{"compound": "Y-In-Ag compound Y3InAg2", "space_group": "P-3m1", "method": "GGA-PBEsol", "mean linear thermal expansion coefficient at 300 K [10⁻⁶/K]": 13.92, "mean Grüneisen parameter at 300 K": 1.703, "heat capacity at constant pressure at 300 K [J/(mol K)]": 152.88, "entropy at 298.15 K [J/(mol K)]": 277.44}
{"compound": "TiSe (titanium monoselenide)", "space_group": "P4/mmm", "method": "GGA-PBEsol", "mean linear thermal expansion coefficient at 300 K [10⁻⁶/K]": 15.81, "mean Grüneisen parameter at 300 K": 2.465, "heat capacity at constant pressure at 300 K [J/(mol K)]": 49.88, "entropy at 298.15 K [J/(mol K)]": 66.18}
{"compound": "B1 lanthanum phosphide (LaP)", "method": "GGA-PBEsol", "mean linear thermal expansion coefficient at 300 K [10⁻⁶/K]": 9.127, "mean Grüneisen parameter at 300 K": 1.456, "heat capacity at constant pressure at 300 K [J/(mol K)]": 47.80, "entropy at 298.15 K [J/(mol K)]": 66.50, "lab value": "heat capacity 44.36 J/(mol K) (single crystal, 300 K, relaxation calorimetry)"}
{"compound": "titanium iridium germanide (TiIrGe)", "space_group": "F-43m", "method": "PET-OMAD-S (machine-learned potential)", "mean linear thermal expansion coefficient at 300 K [10⁻⁶/K]": 8.430, "mean Grüneisen parameter at 300 K": 1.812, "heat capacity at constant pressure at 300 K [J/(mol K)]": 71.52, "entropy at 298.15 K [J/(mol K)]": 102.42}
{"compound": "SrSi2 (strontium disilicide)", "space_group": "P-3m1", "method": "PET-OMAD-S (machine-learned potential)", "mean linear thermal expansion coefficient at 300 K [10⁻⁶/K]": 12.86, "mean Grüneisen parameter at 300 K": 1.191, "heat capacity at constant pressure at 300 K [J/(mol K)]": 68.37, "entropy at 298.15 K [J/(mol K)]": 88.23}
{"compound": "vanadium molybdenum phosphide (VMo2P3)", "space_group": "R32", "method": "GGA-PBEsol", "mean linear thermal expansion coefficient at 300 K [10⁻⁶/K]": 5.510, "mean Grüneisen parameter at 300 K": 1.389, "heat capacity at constant pressure at 300 K [J/(mol K)]": 128.28, "entropy at 298.15 K [J/(mol K)]": 120.18}
{"compound": "yttrium scandium vanadium oxide (YScV2O8)", "space_group": "I-4m2", "method": "r²SCAN", "mean linear thermal expansion coefficient at 300 K [10⁻⁶/K]": 4.973, "thermal expansion coefficient across the c axis at 300 K [10⁻⁶/K]": 2.011, "thermal expansion coefficient along the c axis at 300 K [10⁻⁶/K]": 10.90, "mean Grüneisen parameter at 300 K": 0.912, "heat capacity at constant pressure at 300 K [J/(mol K)]": 221.2, "entropy at 298.15 K [J/(mol K)]": 223.4}
{"compound": "Sr2Ge", "space_group": "Fm-3m", "method": "PET-OMAD-S (machine-learned potential)", "mean linear thermal expansion coefficient at 300 K [10⁻⁶/K]": 19.67, "mean Grüneisen parameter at 300 K": 1.381, "heat capacity at constant pressure at 300 K [J/(mol K)]": 75.21, "entropy at 298.15 K [J/(mol K)]": 138.81}
{"compound": "B3 magnesium selenide (MgSe)", "system": "at 1 GPa", "method": "r²SCAN", "mean linear thermal expansion coefficient at 300 K [10⁻⁶/K]": 4.451, "mean Grüneisen parameter at 300 K": 0.494, "heat capacity at constant pressure at 300 K [J/(mol K)]": 45.70, "entropy at 298.15 K [J/(mol K)]": 63.60, "lab value": "MgSe (phase not stated) at ambient pressure: standard entropy 62.8 J/(mol K) (298 K); MgSe (rock salt, Fm-3m) at ambient pressure: heat capacity 47.98 J/(mol K) (298 K)"}
{"compound": "CaLaPb6", "space_group": "Fm-3m", "method": "GGA-PBEsol", "mean linear thermal expansion coefficient at 300 K [10⁻⁶/K]": 18.93, "mean Grüneisen parameter at 300 K": 1.955, "heat capacity at constant pressure at 300 K [J/(mol K)]": 206.72, "entropy at 298.15 K [J/(mol K)]": 426.16}
{"compound": "Pd-In compound PdIn2", "space_group": "Fm-3m", "method": "PET-OMAD-S (machine-learned potential)", "mean linear thermal expansion coefficient at 300 K [10⁻⁶/K]": 18.57, "mean Grüneisen parameter at 300 K": 2.419, "heat capacity at constant pressure at 300 K [J/(mol K)]": 75.81, "entropy at 298.15 K [J/(mol K)]": 128.70}
{"compound": "akimotoite (MgSiO3)", "space_group": "R-3", "method": "GGA-PBEsol", "mean linear thermal expansion coefficient at 300 K [10⁻⁶/K]": 6.563, "thermal expansion coefficient across the c axis at 300 K [10⁻⁶/K]": 5.620, "thermal expansion coefficient along the c axis at 300 K [10⁻⁶/K]": 8.450, "mean Grüneisen parameter at 300 K": 1.308, "heat capacity at constant pressure at 300 K [J/(mol K)]": 80.50, "entropy at 298.15 K [J/(mol K)]": 54.70, "lab value": "linear thermal expansion coefficient 8.13 10⁻⁶/K (298 to 876 K, X-ray cell volumes), linear thermal expansion coefficient 10 10⁻⁶/K (ilmenite, along c, 298 to 876 K), heat capacity 77 J/(mol K) (300 K, smoothed fit to three published calorimetric data sets), standard entropy 53.7 J/(mol K) (298.15 K, thermal relaxation calorimetry); MgSiO3 (enstatite, Pbca): Grüneisen parameter 1.23 (300 K)"}
{"compound": "reidite (zirconium silicate) (ZrSiO4)", "space_group": "I4_1/a", "method": "GGA-PBEsol", "mean linear thermal expansion coefficient at 300 K [10⁻⁶/K]": 4.338, "mean Grüneisen parameter at 300 K": 1.109, "heat capacity at constant pressure at 300 K [J/(mol K)]": 100.32, "entropy at 298.15 K [J/(mol K)]": 79.32, "lab value": "ZrSiO4 (phase not stated): linear thermal expansion coefficient 4.5 10⁻⁶/K (293 to 973 K, mean), Grüneisen parameter 1.08 (298 K), heat capacity 99.12 J/(mol K) (300 K); ZrSiO4 (zircon, I41/amd): standard entropy 84 J/(mol K) (298 K)"}
{"compound": "CrB4", "space_group": "Pnnm", "method": "PET-OMAD-S (machine-learned potential)", "mean linear thermal expansion coefficient at 300 K [10⁻⁶/K]": 5.302, "mean Grüneisen parameter at 300 K": 1.262, "heat capacity at constant pressure at 300 K [J/(mol K)]": 70.75, "entropy at 298.15 K [J/(mol K)]": 41.045}
{"compound": "indium bismuth oxide (InBiO4)", "space_group": "Cmmm", "method": "r²SCAN", "mean linear thermal expansion coefficient at 300 K [10⁻⁶/K]": 3.836, "mean Grüneisen parameter at 300 K": 0.717, "heat capacity at constant pressure at 300 K [J/(mol K)]": 118.74, "entropy at 298.15 K [J/(mol K)]": 132.12}
{"compound": "GaBP2", "space_group": "Cm", "method": "PET-OMAD-S (machine-learned potential)", "mean linear thermal expansion coefficient at 300 K [10⁻⁶/K]": 3.769, "mean Grüneisen parameter at 300 K": 0.619, "heat capacity at constant pressure at 300 K [J/(mol K)]": 76.60, "entropy at 298.15 K [J/(mol K)]": 75.32}
{"compound": "α-calcium (Ca)", "method": "LDA", "mean linear thermal expansion coefficient at 300 K [10⁻⁶/K]": 19.41, "mean Grüneisen parameter at 300 K": 1.019, "heat capacity at constant pressure at 300 K [J/(mol K)]": 25.52, "entropy at 298.15 K [J/(mol K)]": 41.52, "lab value": "linear thermal expansion coefficient 22.4 10⁻⁶/K (300 K), Grüneisen parameter 1.16, heat capacity 25.3 J/(mol K) (face centered cubic, 298 K), standard entropy 41.59 J/(mol K) (single crystal, 298 K)"}
{"compound": "Ca2V2O7 (calcium pyrovanadate)", "space_group": "C2/m", "method": "r²SCAN", "mean linear thermal expansion coefficient at 300 K [10⁻⁶/K]": 2.830, "mean Grüneisen parameter at 300 K": 0.314, "heat capacity at constant pressure at 300 K [J/(mol K)]": 204.1, "entropy at 298.15 K [J/(mol K)]": 221.9, "lab value": "Ca2V2O7 (P-1): heat capacity 213.9 J/(mol K) (298 K), standard entropy 52.7 cal/(mol K) (298 K)"}
{"compound": "cotunnite-type magnesium hydride (MgH2)", "method": "GGA-PBEsol", "remark": "doubtful", "mean linear thermal expansion coefficient at 300 K [10⁻⁶/K]": 24.67, "mean Grüneisen parameter at 300 K": 2.002, "heat capacity at constant pressure at 300 K [J/(mol K)]": 37.35, "entropy at 298.15 K [J/(mol K)]": 33.03, "lab value": "MgH2 (P42/mnm): heat capacity 35.4 J/(mol K) (298.15 K, evaluated compilation), standard entropy 31.09 J/(mol K) (298.15 K)"}
{"compound": "Pt4SO3", "space_group": "I-42m", "method": "PET-OMAD-S (machine-learned potential)", "mean linear thermal expansion coefficient at 300 K [10⁻⁶/K]": 5.519, "mean Grüneisen parameter at 300 K": 1.016, "heat capacity at constant pressure at 300 K [J/(mol K)]": 161.76, "entropy at 298.15 K [J/(mol K)]": 196.88}
{"compound": "Pd4Al3In5", "space_group": "P-43m", "method": "PET-OMAD-S (machine-learned potential)", "mean linear thermal expansion coefficient at 300 K [10⁻⁶/K]": 12.69, "mean Grüneisen parameter at 300 K": 1.776, "heat capacity at constant pressure at 300 K [J/(mol K)]": 291.8, "entropy at 298.15 K [J/(mol K)]": 449.3}
{"compound": "B2 YAg", "method": "PET-OMAD-S (machine-learned potential)", "mean linear thermal expansion coefficient at 300 K [10⁻⁶/K]": 16.30, "mean Grüneisen parameter at 300 K": 1.875, "heat capacity at constant pressure at 300 K [J/(mol K)]": 50.22, "entropy at 298.15 K [J/(mol K)]": 91.74}
{"compound": "AlAs (aluminum arsenide)", "system": "at 3 GPa", "method": "GGA-PBEsol", "mean linear thermal expansion coefficient at 300 K [10⁻⁶/K]": 2.339, "mean Grüneisen parameter at 300 K": 0.362, "heat capacity at constant pressure at 300 K [J/(mol K)]": 43.70, "entropy at 298.15 K [J/(mol K)]": 54.74, "lab value": "AlAs (F-43m) at ambient pressure: linear thermal expansion coefficient 5.2 10⁻⁶/K (300 K), Grüneisen parameter 0.66 (high-temperature value, thermal expansion), heat capacity 45.8 J/(mol K) (298.15 K); AlAs (cubic, F-43m) at ambient pressure: standard entropy 60.2 J/(mol K) (298 K)"}
{"compound": "wurtzite aluminum phosphide (AlP)", "method": "GGA-PBEsol", "mean linear thermal expansion coefficient at 300 K [10⁻⁶/K]": 2.280, "mean Grüneisen parameter at 300 K": 0.354, "heat capacity at constant pressure at 300 K [J/(mol K)]": 41.32, "entropy at 298.15 K [J/(mol K)]": 43.08, "lab value": "AlP (zinc blende, F-43m): linear thermal expansion coefficient 4.5 10⁻⁶/K; AlP (zincblende, F-43m): heat capacity 42 J/(mol K) (298.15 K), standard entropy 47.3 J/(mol K) (298.15 K)"}